| Compound | Symmetry | System | lab value | Theory | Remark | Result |
|---|---|---|---|---|---|---|
| Hf3Os2CuBe | I4mm | - | - | r²SCAN | - | crystal density 14.56 g/cm^3; cohesive energy of the solid 6.53 eV per atom; DOS(E_F) 0.41 per eV per atom |
| RbSrAlF6 | F-43m | - | - | HSE | - | computed minimum direct energy gap 9.01 eV; crystal density 3.45 g/cm^3; ΔE vs. competing phases 31 meV per atom |
| LaCu2O4 | C2/c | - | - | a study of an altermagnet's splitting in HSE06 (with r2SCAN's k-mesh correction) | - | average altermagnetic spin splitting (HSE06) 0.037 eV |
| 3C-SiC | - | +0.8% [110] uniaxial strain | unstrained SiC (3C, F-43m): hole mass 0.45 m_e | GFN1-xTB (tight binding) | - | reciprocal of the direction-averaged inverse hole effective mass 0.724 m₀; ΔE vs. the undeformed cell 0.782 meV per atom; uniaxial stress σ (positive in tension) 2.786 GPa |
| wadeite-type K2Si4O9 | - | - | - | G0W0 with the Bethe-Salpeter equation (from r2SCAN) | estimated for the indirect exciton, with the direct one at 7.75 eV | computed optical energy gap from BSE on top of G0W0 7.38 eV |
| Lu3Ir4Ge4 | Immm | - | - | r²SCAN | - | volume per atom 17.4 Å3/atom |
| AlPS4 | P-42c | - | - | r2SCAN+rVV10 | - | computed energy gap 2.93 eV |
| Sc6Ir7Al16 | Fm-3m | - | - | r²SCAN | - | solar absorption efficiency of a flat surface 48 %; −ε′/ε″ (633 nm) 0.00; reflectance (633 nm) 45 %; light transmittance τ_v of a layer of thickness 10 nm under daylight illumination 32 %; reflectance difference between polarizations at 633 nm 0 points; middle principal plasma frequency normalised by the highest 1 |
| MgCdSn2P4 | I-4 | - | - | r2SCAN+rVV10 | - | magnetization M 0.00 μB/atom |
| RaZrO3 | Pm-3m | - | - | r²SCAN | - | crystal density 7.93 g/cm^3; ΔE vs. competing phases -53 meV per atom; cohesive energy of the solid 6.65 eV per atom |
| Cs6Cd2O5 | C2/m | - | - | r2SCAN+rVV10 | - | crystal density 5.26 g/cm^3; ΔE vs. competing phases 28 meV per atom; cohesive energy of the solid 2.92 eV per atom |
| NpIrSi | Pnma | - | - | GGA-PBE | - | volume per atom 17.6 Å3/atom |
| Sr3Ga2As4 | C2/c | - | - | r2SCAN+rVV10 | - | volume per atom 26.7 Å3/atom |
| Ba2N | R-3m | - | band gap 0 eV (metallic, no gap) | r2SCAN+SOC | - | computed energy gap 0.00 eV |
| KLaS2 | R-3m | - | KLaS2 (R-3m): band gap 3.82 eV (doped, band edge in photoluminescence excitation) | HSE | - | computed energy gap 3.49 eV |
| GdW2O7(OH) | Pc | - | - | r2SCAN+U | - | computed minimum direct energy gap 4.35 eV |
| AgBe2AlS4 | R3m | - | - | r²SCAN | - | magnetization M 0.00 μB/atom |
| CsGeCl3 | P21/m | - | - | HSEsol | - | volume per atom 33.5 Å3/atom |
| Cs2NiCl6 | Fm-3m | - | - | r2SCAN+rVV10 | - | ΔE_f -1.52 eV per atom |
| Be3B3C3N | P63/mmc | - | - | r²SCAN | - | computed minimum direct energy gap 1.65 eV |
| Lu2NiIrO6 | P21/c | - | - | r2SCAN+U | - | crystal density 10.50 g/cm^3; ΔE vs. competing phases 47 meV per atom |
| MgTa2S4 | Pmma | - | - | r²SCAN | - | ΔE_f -1.38 eV per atom |
| TiVGe2 | P4/mmm | - | - | GGA-PBEsol | - | elastic stiffness coefficient c44 5.82 GPa; polarization-averaged intraband plasma energy 3.152 eV; free-carrier plasma energy in the ab plane 2.990 eV; ω_p ∥ c 3.453 eV; product of resistivity and electron mean free path, averaged over directions 13.23 10⁻¹⁶ Ω m²; basal-plane ρλ 14.05 10⁻¹⁶ Ω m² |
| CsRbVO3 | Amm2 | - | - | r2SCAN+U | - | crystal density 4.81 g/cm^3; ΔE vs. competing phases 44 meV per atom |
| Si3Cl4F6 | P-1 | - | - | r2SCAN+rVV10 with independent particles and HSE06's gap | - | electronic contribution to the relative permittivity at the independent-particle level 2.47; V_d 12.7; theoretical maximum solar cell efficiency for a film 500 nm thick 3.1 %; α at λ = 589 nm 0.00 per μm |
| Ga4SbAs3 | P-43m | - | - | DFT-LDA | - | volume per atom 23.6 Å3/atom |
| ZnIn2SnN4 | Pmn21 | - | - | r²SCAN | - | r2SCAN-BTE phonon thermal conductivity at 300 K, maximised over all directions 48.76 W/m·K; mean free path above which phonons carry half of the heat at 300 K (Boltzmann transport, r²SCAN) 209.5 nm; direction-averaged phonon thermal conductivity of the isotopically pure crystal at 300 K from the Boltzmann transport equation with r2SCAN 50.43 W/m·K; proportion of heat-carrying phonon scattering due to four-phonon interactions in an r2SCAN BTE calculation at 300 K 7 % |
| NaAlSiTe4 | I222 | - | - | r2SCAN+rVV10 | - | ε(0) 11.9 |
| LiPt2Be | P4/mmm | - | - | r²SCAN | - | minimum over directions of the r2SCAN phonon-limited resistivity ρ at 300 K 3.36 μΩ cm; resistivity anisotropy ρ_max/ρ_min (r2SCAN) 1; electrical resistivity due to phonon scattering at 77 K, calculated with Ziman's formula and the r2SCAN functional 0.49 μΩ cm; r2SCAN phonon-limited TCR at 300 K 0.394 % per K; Drude momentum relaxation time at T = 300 K calculated with r²SCAN 25.2 fs; ħω_p (r²SCAN) 7.59 eV |
| Tl3SeBr | Pnma | - | - | r²SCAN | - | ΔE_f -0.65 eV per atom |
| CdI2-type TiTe2 | - | - | - | r2SCAN+D4, for the best-conducting or the mean polarisation | - | lowest plasmon resonance energy (max-conductivity or avg. polarization) 17.64 eV |
| Fe2Be | I4/mcm | double counting: fixed, kelvin: 600 | - | PBEsol+DMFT at 600 K with a fixed double counting, paramagnetic | - | DMFT gap in the paramagnetic phase 0.0 eV; DFT+DMFT mass enhancement factor 2.9; Sommerfeld parameter γ per f.u. in dynamical mean-field theory (DMFT) 43.1 mJ/(mol K²); largest PM-state long-lived site magnetic moment along one axis calculated with DMFT 1.3 μB; largest DMFT instantaneous on-site magnetic moment (z component) 2.12 μB |